DFT-r2SCAN run on LuCuSn (P6_3/mmc) finished: average volume per atom = 20.5 A^3/atom
r2SCAN+U run on K2UW3O12 (R-3m) finished: average volume per atom = 16.2 A^3/atom
r2SCAN+rVV10 run on ordered InI0.75Cl0.25 (Cmmm) finished: average volume per atom = 38.3 A^3/atom
rev-vdW-DF2 run on wurtzite-stannite Cu2CdSiS4 finished: average volume per atom = 19.3 A^3/atom [experiment: volume 19.24 Å³/atom (diffraction)]
r2SCAN+U run on CuMgO2 (I4_1/amd) finished: average volume per atom = 9.5 A^3/atom
r2SCAN+rVV10 run on NbRhTe4 (Pmn2_1) finished: average volume per atom = 26.4 A^3/atom
r2SCAN+U run on MgNi2O3(O2) (Cmcm) finished: average volume per atom = 13.2 A^3/atom
DFT-r2SCAN run on TaNb6Rh2 (C2/m) finished: average volume per atom = 17.0 A^3/atom
DFT-r2SCAN run on MgPd3Cu2 (P-3m1) finished: average volume per atom = 13.9 A^3/atom
DFT-HSE06 run on CoInSn (P4/mbm), m/n superlattice, m = 1, n = 1 finished: average volume per atom = 18.1 A^3/atom
DFT-r2SCAN run on MgScIr4 (F-43m), -1% uniaxial strain along [111] finished: average volume per atom = 16.4 A^3/atom
revTPSS run on ε-iron monosilicide finished: average volume per atom = 10.6 A^3/atom
DFT-r2SCAN run on KScNb6Cl18 (R3) finished: average volume per atom = 24.2 A^3/atom
rev-vdW-DF2 run on ZrSSe (Cm) finished: average volume per atom = 23.8 A^3/atom
r2SCAN+rVV10 run on Eu4OCl6 (P6_3mc) finished: average volume per atom = 24.3 A^3/atom [experiment: volume 25.15 Å³/atom (diffraction)]
DFT-r2SCAN run on BaYPd2As2 (P-3m1) finished: average volume per atom = 23.0 A^3/atom
DFT-r2SCAN run on Ba2ScNpO6 (Fm-3m) finished: average volume per atom = 15.3 A^3/atom
PET-OMAD-S (machine-learned potential) run on BaGa2Al4 (Cmmm) finished: average volume per atom = 20.6 A^3/atom
r2SCAN+rVV10 run on C10H10N2NaO4ReS2 (P-1) finished: average volume per atom = 10.6 A^3/atom
DFT-r2SCAN run on BaTiOF4 (Pbcm) finished: average volume per atom = 14.0 A^3/atom [experiment: volume 14.02 Å³/atom (diffraction)]
r2SCAN+U run on vanadium oxydifluoride (P3_1) finished: average volume per atom = 12.5 A^3/atom
DFT-r2SCAN run on MnFe5Si4 (R-3m) finished: average volume per atom = 10.4 A^3/atom
DFT (LDA) run on K2NaRhI4Br2 (C2/m) finished: average volume per atom = 33.0 A^3/atom
r2SCAN+rVV10 run on Cs2Cu2ThTe4 (C2/m) finished: average volume per atom = 33.7 A^3/atom